DFT results

Crystal & Space group & Case & measured & Method & Remark & Result \\
\hline
triclinic TaNi$_7$Pt$_4$ & P-1, No. 2 & - & - & DFT-r2SCAN & - & magnetic moment 0.4 μB/atom \\
CsAg2AuS2 & C2/m & - & - & r²SCAN+rVV10 & - & hole mass (along b) 0.40 m_e; hole mass (along [101]) 0.51 m_e; hole mass (at 26° from c) 1.3 m_e \\
monoclinic K$_2$Po$_5$ & C2/m, No. 12 & - & - & r²SCAN+rVV10 & - & states at Fermi level with spin-orbit coupling 0.10 per eV per atom \\
chalcopyrite BeGeAs$_2$ & - & (110) surface & - & r²SCAN+rVV10 & - & surface energy 1.1 J/m2 \\
Li3ErY2Te6 & C2/m & - & - & r²SCAN+rVV10 & 4f levels left out & calculated least direct gap 1.90 eV; calculated band gap with spin-orbit coupling 0.98 eV; calculated least direct gap with spin-orbit coupling 1.78 eV \\
BaCuCoF6 & C2 & - & - & r²SCAN+U and HSE06 & signs depend on the cell's orientation & piezoelectric stress coefficient (e34) -0.01 C/m²; piezoelectric stress coefficient (e36) 0.24 C/m² \\
monoclinic Pd$_2$Pt$_8$Sb & C2/m, No. 12 & - & - & DFT-r2SCAN & - & interband ε2 (0.5 eV) 158; interband ε2 (0.75 eV) 94; interband ε2 (1 eV) 69; interband ε2 (1.25 eV) 46; interband ε2 (1.5 eV) 37; interband ε2 (2 eV) 24 \\
monoclinic C$_4$H$_{10}$Cl$_2$CuN$_2$O$_4$ & C2/c, No. 15 & - & - & r²SCAN+rVV10 & - & electron density of states mass 24 m_e; effective density of conduction states at 300 K 2.9e+21 per cm³; distance to the next conduction band of its spin 0.00 eV; hole mass 6.8 m_e; hole density of states mass 5.1 m_e; effective density of valence states at 300 K 2.9e+20 per cm³ \\
hexagonal Ba(BF$_4$)$_3$ & P6$_3$/m, No. 176 & - & - & DFT-r2SCAN & - & calculated whole band gap of the insulating spin 9.62 eV \\
tetragonal PaPuN$_2$Se & I4mm, No. 107 & - & - & DFT-r2SCAN & - & magnetic moment 1.0 μB/atom \\
Tl2PdBr2Cl2 & Cmmm & - & - & r²SCAN + spin-orbit coupling & - & valence spin splitting 0.00 meV; valence spin splitting coefficient α 0.00 eV Å; conduction spin splitting 0.00 meV; conduction spin splitting coefficient α 0.00 eV Å \\
Ba8AgAu2P & P2/m & - & - & DFT-r2SCAN & - & field gradient Vzz (Ag) 5.07 ×10²¹ V/m²; field gradient Vzz (P) -0.24 ×10²¹ V/m² \\
Yb$_3$Ga$_5$O$_{12}$ garnet & - & - & - & DFT-r2SCAN & - & sizes of spin moments (with spin-orbit coupling, Yb) 0.85 μB \\
tetragonal Ga$_3$Sn & I4/mmm, No. 139 & - & - & DFT-r2SCAN & - & states at Fermi level with spin-orbit coupling 0.41 per eV per atom \\
trigonal CuSnSb & P3m1, No. 156 & - & - & r²SCAN+rVV10 & - & nearest neighbours (Cu–Sb) 2.59 Å; nearest neighbours (Cu–Sn) 2.67 Å \\
Mn4B2S6O25 & P-3 & (10-11) surface, ending in O (out of MnO3) over half a plane of O, S, MnO2 (out of MnO3) and O & - & r²SCAN+U & - & outer atoms move out from slab middle (O) -0.07 Å \\
FeRh3Al2 & P4/mmm & +3% uniaxial strain along [100] & - & HISS & - & volume 13 Å³/atom \\
monoclinic Zr$_3$Sn$_2$S$_8$ & C2/m, No. 12 & conduction electrons & - & HSE06 + spin-orbit coupling & - & Seebeck coefficient at 900 K (doping 1e+18 per cm³) -577 μV/K; Seebeck coefficient at 900 K (doping 1e+19 per cm³) -460 μV/K; Seebeck coefficient at 900 K (doping 1e+20 per cm³) -272 μV/K; Seebeck coefficient at 900 K (doping 1e+21 per cm³) -118 μV/K \\
Pd$_3$SmS$_4$ & Pm-3n, #223 & - & - & DFT-r2SCAN & - & field gradient Vzz (Sm) 0.00 ×10²¹ V/m²; field gradient Vzz (S) -11.3 ×10²¹ V/m²; field gradient's asymmetry (S) 0.00; quadrupole coupling size (S) 19.0 MHz; highest NQR line (S) 9.51 MHz \\
orthorhombic Fe$_5$Al$_6$ & Immm, No. 71 & - & - & DFT-r2SCAN & - & largest atomic moment 2.47 μB; magnetisation 0.00 T; size of the spin polarisation at Fermi level 0.00 %; lead of parallel spins over the best other order -17 meV per magnetic atom \\
6H-SiC (0001)/VCoSi interface & - & - & - & DFT-r2SCAN & - & interface energy 2.58 J/m² \\
tetragonal NaLiBaSnO$_4$ & I-4, No. 82 & - & - & RS-DDH & - & calculated band gap 5.4 eV \\
orthorhombic In$_3$PS$_3$ & Pmn2$_1$, No. 31 & - & - & TASK & - & calculated excess of the least direct gap over the band gap in TASK 0.00 eV \\
monoclinic K$_2$Mn(SO$_4$)F$_3$ & P2$_1$/c, No. 14 & - & - & r²SCAN+U & - & bulk over shear modulus 2.44; longitudinal sound speed 4.21 km/s; transverse sound speed 2.17 km/s; mean sound speed 2.43 km/s; Debye temperature 293 K; minimum lattice thermal conductivity 0.78 W/(m K) \\
monoclinic Cl$_{3}$IPt & C2/m & +2.4% (001) biaxial strain & - & rVV10 & - & lowest optical phonon at the zone centre (negative if imaginary) 41.61 cm⁻¹ \\
rock-salt ZrC & - & - & formation enthalpy = -192 kJ/mol & r²SCAN+rVV10 & - & formation energy -1.0 eV/atom \\
VMn4Mo5 & P4/mmm & - & - & DFT-r2SCAN & - & calculated band gap 0.0 eV \\
cubic Ag$_3$CuTeSe & I2$_1$3, No. 199 & - & - & HSE06+D3 & - & bulk modulus in HSE06 57 GPa; shear modulus in HSE06 17 GPa; Young's modulus in HSE06 45 GPa; mean sound speed 1.62 km/s; shear modulus of the softest plane and direction 13.9 GPa \\
C3H6N10O3 & P1 & at 8 GPa & C3H6N10O3 (P1) at ambient pressure: volume = 9.53 Å³/atom (296 K, diffraction) & rVV10 & - & volume 8 Å³/atom \\
Eu2TeBr2 & R-3m & - & - & r²SCAN+rVV10 & - & magnetisation 0.93 T \\
orthorhombic Am$_3$CmV$_4$O$_{16}$ & C222, No. 21 & - & - & DFT-r2SCAN & - & volume 14 Å³/atom \\
ordered Hf$_{0.5}$Zr$_{0.5}$O$_2$ & P2$_1$/m, No. 11 & - & - & PET-OMAD-S (machine-learned potential) & - & shear modulus (Hill average) 78.31 GPa; Young's modulus (Hill average) 202.3 GPa; Poisson's ratio (Hill average) 0.291; longitudinal speed of sound in a polycrystal 5.755 km/s; transverse speed of sound in a polycrystal 3.122 km/s; elastic Debye temperature 459.5 K \\